At the revPBE level, fluorite CeO2 shows a shear modulus (isotropic average) of 64.6 GPa, a polycrystalline Young's modulus E of 171 GPa, an aggregate Poisson's ratio of 0.326, an elastic stiffness c11 of 319 GPa, an elastic stiffness c12 of 86.4 GPa and an elastic stiffness c13 of 86.4 GPa. Measurements on it find a shear modulus of 82.7 GPa (cubic fluorite, ceramic, ultrasonic shear sound speed and XRD density), a Young's modulus of 200 GPa (ceramic, 297 K), a Poisson's ratio of 0.3 (fluorite, 298 K), a C11 of 403 GPa (fluorite, single crystal, 298 K) and a C12 of 105 GPa (fluorite, single crystal, 298 K). At the LAK level, alpha-CsCl [Pm-3m] shows a shear modulus (isotropic average) of 12.0 GPa, a polycrystalline Young's modulus E of 30.6 GPa, an aggregate Poisson's ratio of 0.278, an elastic stiffness c11 of 41.8 GPa, an elastic stiffness c12 of 13.5 GPa and an elastic stiffness c13 of 13.5 GPa. When it is measured, the shear modulus is 10 GPa, the Young's modulus is 25 GPa (cubic, 293 K, polycrystal average from single-crystal data), the Poisson's ratio is 0.27, the C11 is 36.64 GPa (single crystal, 298 K) and the C12 is 8.89 GPa (single crystal, 300 K). At the HSEsol level, hexagonal WC shows a shear modulus (isotropic average) of 329 GPa, a polycrystalline Young's modulus E of 790 GPa, an aggregate Poisson's ratio of 0.202, an elastic stiffness c11 of 806 GPa, an elastic stiffness c12 of 267 GPa and an elastic stiffness c13 of 187 GPa. When it is measured, the shear modulus is 304 GPa (polycrystal, ultrasonic velocities to 14 GPa), the Young's modulus is 720 GPa (298 K), the Poisson's ratio is 0.22 (298 K), the C11 is 720 GPa (single crystal, ultrasonic pulse-echo), the C12 is 254 GPa (single crystal) and the C13 is 267 GPa (single crystal). At the DFT-LDA level, cubic Be2C [Fm-3m] shows a shear modulus (isotropic average) of 250 GPa, a polycrystalline Young's modulus E of 542 GPa, an aggregate Poisson's ratio of 0.0835, an elastic stiffness c11 of 608 GPa, an elastic stiffness c12 of 21.7 GPa and an elastic stiffness c13 of 21.7 GPa. In experiments on it, the Young's modulus is 350 GPa (cubic, 293 K) and the Poisson's ratio is 0.1 (ceramic, 298 K, hot pressed, 92% dense, 90-96% pure). According to DFT-LDA, Eu3Fe5O12 garnet has a shear modulus (isotropic average) of 61.0 GPa, a polycrystalline Young's modulus E of 160 GPa, an aggregate Poisson's ratio of 0.307, an elastic stiffness c11 of 222 GPa, an elastic stiffness c12 of 96.4 GPa and an elastic stiffness c13 of 96.4 GPa. When it is measured, the shear modulus is 74.5 GPa (garnet, 298 K, Hill average of single-crystal stiffnesses), the Young's modulus is 192.6 GPa (garnet, 298 K, Hill average of single-crystal stiffnesses), the Poisson's ratio is 0.293 (garnet, 298 K, Hill average of single-crystal stiffnesses), the C11 is 251 GPa (garnet) and the C12 is 107 GPa (ultrasonic velocities). At the optB86b-vdW level, karrooite (MgTi2O5) [Cmcm] shows a shear modulus (isotropic average) of 73.3 GPa, a polycrystalline Young's modulus E of 192 GPa, an aggregate Poisson's ratio of 0.310, an elastic stiffness c11 of 314 GPa, an elastic stiffness c12 of 152 GPa and an elastic stiffness c13 of 106 GPa. In the lab, it shows a Young's modulus of 250 GPa (298 K). At the GGA-PBEsol level, hexagonal BaV6O11 [P63/mmc] shows a shear modulus (isotropic average) of 93.3 GPa, a polycrystalline Young's modulus E of 242 GPa and an aggregate Poisson's ratio of 0.296. According to B3LYP, orthorhombic BaMgF4 [Cmc21] has a shear modulus (isotropic average) of 30.4 GPa, a polycrystalline Young's modulus E of 78.1 GPa, an aggregate Poisson's ratio of 0.282, an elastic stiffness c11 of 128 GPa, an elastic stiffness c12 of 34.6 GPa and an elastic stiffness c13 of 65.4 GPa. Experiment gives BaMgF4 (Cmc21) a shear modulus of 33.18 GPa (orthorhombic, 293 K, Hill average of single-crystal constants, ultrasonic pulse) and a Poisson's ratio of 0.269 (orthorhombic, 293 K, Hill average of single-crystal constants, ultrasonic pulse).